Computed values

According to PBEsol, RhPtAl2 (space group P4/mmm) has a lowest optical phonon at the zone centre (negative if imaginary) of 104.1 cm⁻¹.
According to r2SCAN+rVV10, PtHgCl<sub>6</sub> (space group R-3, #148) has a shear modulus of 14 GPa and a Young's modulus of 36 GPa.
At the DD-RSH-CAM with spin-orbit coupling level, Ga<sub>2</sub>SrI<sub>4</sub> (space group Cmmm, #65) shows a theoretical band gap of 2.07 eV.
According to PBE, CdRaSbP (space group P4/nmm, #129) has a formation energy of -0.56 eV per atom.
According to PET-OMAD-S (machine-learned potential), cubic barium fluoride (space group Fm-3m, #225) (uniaxially strained by +1.5% along [110]) has a volume of 19.5 Å³ per atom. When unstrained BaF2 (Fm-3m) is measured, the volume is 19.86 Å³/atom (diffraction).
At the r2SCAN level, Pd<sub>2</sub>NiAs<sub>2</sub> (space group Ibam, #72) (spin polarisation off) shows a density of 9.12 g/cm³, a cohesive energy of 4.10 eV/atom and a states at Fermi level of 0.394 per eV per atom.
According to r2SCAN, SnTa<sub>3</sub> (space group Pm-3n, #223) has a density of 14.82 g/cm³, an energy above competing phases of -16 meV/atom, a cohesive energy of 6.87 eV/atom and a states at Fermi level of 1.21 per eV per atom.
At the r2SCAN+rVV10 level, ZnCuS<sub>2</sub> (space group P-3m1, #164) shows a volume of 17.9 Å³ per atom.
At the PW91 level, a (001) film of TiMo (about 10 Å thick ({211} on the underlying cubic axes), with Hf for the outermost Ti) shows a work function of 3.37 eV.
According to PBEsol, wurtzite indium(III) phosphide (11-20) (space group P6<sub>3</sub>mc, #186) (8.4 Å thick layer) has a theoretical band gap of 1.40 eV. In experiments on InP (P63mc), the band gap is 1.42 eV (nanostructure, 300 K, photoluminescence).
According to r2SCAN, Ir<sub>5</sub>ScY<sub>2</sub>Si<sub>2</sub> (space group P4/mbm, #127) has a highest vibration at Γ, without the longitudinal shift of 425 cm⁻¹, a lowest optical vibration of 69 cm⁻¹ and a frequency of Sc in step with its own copies of 216 cm⁻¹.
According to r2SCAN, La13Sm3Mg4Cu4 (space group R3m) has a density of 5.80 g/cm³ and a states at Fermi level of 1.14 per eV per atom.
According to PBEsol, Zr<sub>2</sub>CN (space group R3m, #160) has a resistivity times mean free path, ρλ (in the basal plane) of 16.54 10⁻¹⁶ Ω m² and a resistivity times mean free path, ρλ (along c) of 14.89 10⁻¹⁶ Ω m².
At the HSE06@PBE level, SnSi<sub>2</sub>Ge<sub>3</sub> (space group I-4m2, #119) shows a theoretical band gap of 0.81 eV.
According to PBE, a neutral native Ba interstitial (Ba<sub>i</sub>) in barium titanium sulfide (space group Pm, #6) (30-atom simulation cell, with respect to the elemental phases) (remark: doubtful) has a formation energy of -0.12 eV.
At the HSE06 level, a nanosheet of SnSSe (space group Cm, #8) (1-layer) shows a theoretical band gap of 1.65 eV. As measured, SnSSe (alloy, P-3m1) has a band gap of 1.59 eV (nanostructure, diffuse reflectance).